Computed values

DFT-r2SCAN run on monoclinic TaTi2YO8 (space group #12) finished: nearest neighbours (Ti–O) = 1.82 Å, nearest neighbours (Ta–O) = 1.97 Å, nearest neighbours (Y–O) = 2.22 Å
r2SCAN+rVV10 run on orthorhombic Ba3Te2Se (space group #71) finished: distance to the next valence band = 0.00 eV
DFT-r2SCAN run on kesterite copper cadmium germanium selenide finished: volume = 23 Å³/atom
MS-PBEl run on CsCuSe (space group Cmcm) finished: volume = 44 Å³/atom
DFT-r2SCAN run on cubic Laves phase Cr2Ta finished: shear modulus = 83.6 GPa, Young's modulus = 227 GPa, Poisson ratio = 0.35, density = 11.6 g/cm³, hydrostatic bulk modulus = 260 GPa, universal anisotropy index = 0.15; vs expt.: Cr2Ta (C14, P63/mmc): density = 11.2 g/cm³
DFT-r2SCAN run on trigonal Ce2CN4 (space group #164), evaluated at temperature T = 300 K finished: frequency below which heat is carried (90%) = 157 cm-1
PET-OMat-S (machine-learned potential) run on rhombohedral Zn3Ni3Si (space group #166) finished: lowest optical phonon at the zone centre (negative if imaginary) = 63.51 cm⁻¹
r2SCAN+rVV10 run on Ba3GeCl2 (space group C2/m) finished: bulk modulus = 25 GPa
DFT-HSE06 run on orthorhombic WNb3CN2 (space group #44) finished: volume = 12 Å³/atom
DFT-r2SCAN run on tetragonal ZnAu3Sr2Ge4 (space group #115) finished: plasma energy = 4.7 eV, root mean square Fermi speed = 0.74 ×10⁶ m/s, coupling weighted logarithmic mean phonon energy = 8.6 meV, coupling weighted root mean square phonon energy = 12 meV, lambda times mean square phonon energy = 91 meV², phonon energy below which half of lambda lies = 8.1 meV
r2SCAN+rVV10 run on La2SiO5(100) [P21/c] on OsP2(010) [Pnnm] finished: work of separation = 0.882 J/m², shortest distance across = 1.64 Å, interface dipole = -2.87 eV
r2SCAN shifted to the HSE06 gap run on Li4Tb3TmSe8 (space group R-3m) (remark: 4f levels left out) finished: calculated onset above band gap = 1.12 eV, onset of direct absorption at 10 per μm = 3.50 eV, direct absorption at 589 nm = 0.00 per μm, efficiency of an ideal solar cell 0.5 μm thick by direct absorption = 1.6 %
r2SCAN+rVV10 run on monoclinic CaGeSe2 (space group #6) finished: elastic constant (C46) = 2.4 GPa
DFT-HSE06 run on W0.256Mo0.744S2 (space group #160), random-alloy phase finished: calculated band gap with spin-orbit coupling = 1.45 eV, least direct gap at the points calculated = 2.16 eV, calculated gap bowing = 0.08 eV
PET-MAD-S 1.6+D3(BJ) (machine-learned potential) run on orthorhombic SnAl2O5 (space group #63) (remark: without LO-TO splitting) finished: top optical phonon = 881 cm-1
DFT-r2SCAN run on tetragonal Al4Mn (space group #87) finished: gain of a spin spiral over the lowest collinear order = 17.9 meV per magnetic atom, period of the spin spiral = 23 Å, angle from collinear of the spiral's nearest spins that turn = 61 °, twist of the spin spiral = 160 ° per nm
HISS run on tetragonal Cu8Cr(110) surface (space group #139), 10.8 Å thick layer finished: net moment = 0.5 μB/atom
r2SCAN+rVV10 with HSE06 band edges run on orthorhombic ordered Mg0.75Hg0.25Se (space group #31), vanadium-for-magnesium substitution, site multiplicity 4, Wyckoff letter b, coordinates 0.25, 0.33, 0.5 finished: zero phonon line (hole capture at charge 0) = 1.85 eV, relaxation energy (hole capture at charge 0) = 0.48 eV, mean phonon energy (hole capture at charge 0) = 23 meV, lower bound on the Huang Rhys factor (hole capture at charge 0) = 21.4, classical barrier to nonradiative capture (hole capture at charge 0) = 0.96 eV, emission peak if radiative (hole capture at charge 0) = 1.36 eV
rVV10 run on trigonal WNbSSe3 (space group #156), biaxially strained by +0.8% in the (0001) plane (remark: without LO-TO splitting) finished: top optical phonon = 356 cm-1
r2SCAN with HSE06 band edges run on La3Au on amorphous ZrO2 (remark: a learned potential made the glass; doubtful) finished: hole barrier = 4.35 eV
DFT-r2SCAN run on cubic TiS2 (space group Fd-3m), -1.6% uniaxial strain along [001] finished: volume = 20 Å³/atom; vs expt.: unstrained TiS2 (C2/m): volume = 39.12 Å³/atom (diffraction)
DFT-r2SCAN run on triclinic NbAmEuSrO6 (space group #2) finished: energy above hull = 11 meV/atom, cohesive energy = 6.16 eV/atom, density = 7.68 g/cm³, formation energy with spin-orbit coupling = -3.203 eV/atom
r2SCAN+rVV10 run on monoclinic Pu2GaKCl8 (space group #10) finished: electron density of states mass = 7.5 m_e, effective density of conduction states at 300 K = 5.2e+20 per cm³, distance to the next conduction band of its spin = 0.00 eV, distance to the conduction bottom of the other spin = 1.62 eV, hole mass = 8.6 m_e, hole density of states mass = 4.8 m_e
r2SCAN+rVV10 run on rhombohedral PbMgC2O6 (space group #148) finished: net moment = 0.0 μB/atom